Computed values

HfNSc2 in Immm, orthorhombic by hybrid DFT (HSE06) (remark: without LO-TO splitting) -> maximum zone-center phonon frequency (no LO-TO splitting) 510 cm-1
Mn3Ni2O8 in C2/m, monoclinic by r²SCAN+U (remark: without LO-TO splitting) -> maximum zone-center phonon frequency (no LO-TO splitting) 717 cm-1
EuPtSi in P213, cubic by DFT (r2SCAN) (remark: without LO-TO splitting) -> maximum zone-center phonon frequency (no LO-TO splitting) 402 cm-1
Hf3Se8Te in R-3m, rhombohedral by rVV10 (remark: without LO-TO splitting) -> maximum zone-center phonon frequency (no LO-TO splitting) 212 cm-1
Ag2MgSe4Sn in I-42m, tetragonal by DFT (PBEsol) (remark: without LO-TO splitting) -> maximum zone-center phonon frequency (no LO-TO splitting) 274 cm-1
AuIMgSe in Pmc21, orthorhombic by HSEsol (remark: without LO-TO splitting) -> maximum zone-center phonon frequency (no LO-TO splitting) 297 cm-1
CoGeO6Te in P-31c, trigonal by r²SCAN+U (remark: without LO-TO splitting) -> maximum zone-center phonon frequency (no LO-TO splitting) 741 cm-1
MgHg3Te4 in P-4m2 by DFT (r2SCAN) (remark: without LO-TO splitting) -> maximum zone-center phonon frequency (no LO-TO splitting) 258 cm-1
aluminium niobate in F-43m, cubic by DFT (PBEsol) (remark: without LO-TO splitting) -> maximum zone-center phonon frequency (no LO-TO splitting) 1030 cm-1
Ag3S4Ta in P-43m, cubic by r²SCAN+rVV10 (remark: without LO-TO splitting) -> maximum zone-center phonon frequency (no LO-TO splitting) 397 cm-1
Nb5Ni in Cmmm by PET-OMat-S (machine-learned potential) (remark: without LO-TO splitting) -> maximum zone-center phonon frequency (no LO-TO splitting) 236 cm-1
Na2AgBr3 in Immm, on the lattice of Na2AgCl3 by DFT (r2SCAN) (remark: without LO-TO splitting) -> maximum zone-center phonon frequency (no LO-TO splitting) 228 cm-1
Mo2CSi in P63/mmc, on the lattice of Ti2CSi by PET-OMAD-S (machine-learned potential) (remark: without LO-TO splitting) -> maximum zone-center phonon frequency (no LO-TO splitting) 632 cm-1
Mo4ZnSiC2 in P-6m2 by PET-MAD-S 1.6 (machine-learned potential) (remark: without LO-TO splitting) -> maximum zone-center phonon frequency (no LO-TO splitting) 573 cm-1
SrSi(BO3)2 in R-3 by DFT (r2SCAN) (remark: without LO-TO splitting) -> maximum zone-center phonon frequency (no LO-TO splitting) 1266 cm-1
α-silver gallate, [11-20]–[0001] shear strain: +4.5% by DFT (LDA) (remark: without LO-TO splitting) -> maximum zone-center phonon frequency (no LO-TO splitting) 674 cm-1; vs measured: unstrained AgGaO2 (3-layer polytype, R-3m): highest zone-centre phonon = 674 cm⁻¹ (powder, Raman)